Computed values

Q: What does r2SCAN+U give for Sr2YCo2GaO7 (space group Ima2)?
A: The ΔE_hull is 27 meV atom⁻¹ and the ρ is 5.40 g/cm³.

Q: What does r2SCAN give for orthorhombic CaPd (space group #62)?
A: The absorption cross section per unit volume of a small sphere in water from 400 to 700 nm is 29 μm²/μm³ and the absorption cross section per unit volume of a small sphere in water from 700 to 1350 nm is 5.8 μm²/μm³.

Q: What does r2SCAN with HSE06 band edges give for a LaIr₂/AlGaAs₂ (001) Schottky contact (remark: this method failed its lab check)?
A: The n-type barrier height is 0.64 eV and the p-type barrier height is 1.10 eV.

Q: What does DD-RSH-CAM give for the point defect S_O in HfZrO₄ (space group #4) (site at 0.43 0.14 0.37, multiplicity 2, Wyckoff letter a) (remark: further charges may be stable)?
A: The full width at half maximum of the emission band at 300 K for hole capture at charge -1 is 0.56 eV.

Q: What does r2SCAN give for Ca₃Sc₂Ge₃O₁₂ garnet?
A: The 1D u_rms(Ca) at 298 K is 0.079 angstrom, the 1D u_rms(Sc) at 298 K is 0.065 angstrom, the 1D u_rms(Ge) at 298 K is 0.061 angstrom and the 1D u_rms(O) at 298 K is 0.077 angstrom.

Q: What does HSE06 give for As vacancy in Mg2Sn2As3P (space group C2) (site 2a at 0 0.26 0)?
A: The E(+/0) - E_VBM is 0.61 eV, the E_CBM - E(+/0) is 0.87 eV, the E(0/-) - E_VBM is 0.83 eV and the E_CBM - E(0/-) is 0.66 eV.

Q: What does r2SCAN give for RbNdP4O12 (space group P21/c)?
A: The average volume per atom is 14.1 Å3/atom.
When it is measured, the volume is 13.86 Å³/atom (diffraction).

Task: estimate the r2SCAN result for YMgPt6 (space group P4/mmm).
Answer: stiffness coefficient c11 269 GPa, stiffness coefficient c12 157 GPa, stiffness coefficient c13 158 GPa, stiffness coefficient c33 269 GPa, stiffness coefficient c44 95.3 GPa and stiffness coefficient c66 88.9 GPa

Task: estimate the r2SCAN result for Li4PdCd (space group Cmcm).
Answer: 4d orbital population per Pd atom (occupied states) 9.7, band center ε_4d − EF of occupied Pd states -2.64 eV, 4d orbital population per Cd atom (occupied states) 10 and band center ε_4d − EF of occupied Cd states -8.99 eV

Q: What does r2SCAN give for Ca2YOsO6 (space group P21/c)?
A: The electron effective mass me* along the b direction is 0.65 mₑ and the conduction-band effective mass along a is 1.0 mₑ.

Task: estimate the r2SCAN+rVV10 result for monoclinic Sc₄Se₃S₂ (space group #12).
Answer: ρ 4.25 g/cm³, energy above the convex hull of competing phases 28 meV atom⁻¹, cohesive energy Ec 5.50 eV/atom and density of states at the Fermi level 0.44 per eV per atom

Q: What does r2SCAN + SOC give for hole carriers in monoclinic CuPt₂S₄ (space group #10) (remark: The undoped crystal's own electrons and holes change the coefficient by 10 μV/K or more up to 10¹⁹ per cm³ at 600 K and up to 10²⁰ at 900 K, and the second set's often at heavier doping and lower temperature too. Those values, of which some even have their sign reversed, hang on the gap, and on giving electrons and holes the same relaxation time. r2SCAN usually makes a gap too narrow. HSE06 gives these bands a gap of 0.98 eV)?
A: The (S²σ/τ)_max at T = 300 K subject to abs(S) ≥ 100 μV/K is 27 ×10¹⁰ W/(m K² s).

Task: estimate the r2SCAN+U result for rhombohedral KCr₃(SO₄)₂(OH)₆ (space group #166).
Answer: absolute difference between majority- and minority-spin VBM energies 0.40 eV and energy of the other spin channel's band edge above the conduction band minimum 0.22 eV

Q: What does r2SCAN give for Pd8SnTe2 (space group C2/m)?
A: The absorption cross section per unit volume of a small sphere in water from 400 to 700 nm is 20 μm²/μm³ and the absorption cross section per unit volume of a small sphere in water from 700 to 1350 nm is 4.0 μm²/μm³.

Q: What does r2SCAN+rVV10 give for CsCl-type PbSe?
A: The incompressibility is 57 GPa.
In experiments on PbSe (rock salt, Fm-3m), the bulk modulus is 47.9 GPa (298 K, high-pressure neutron powder diffraction).

Task: estimate the r2SCAN+U result for MnIn2CrO6 (space group P1).
Answer: largest local spin moment inside an integration sphere 3.40 Bohr magnetons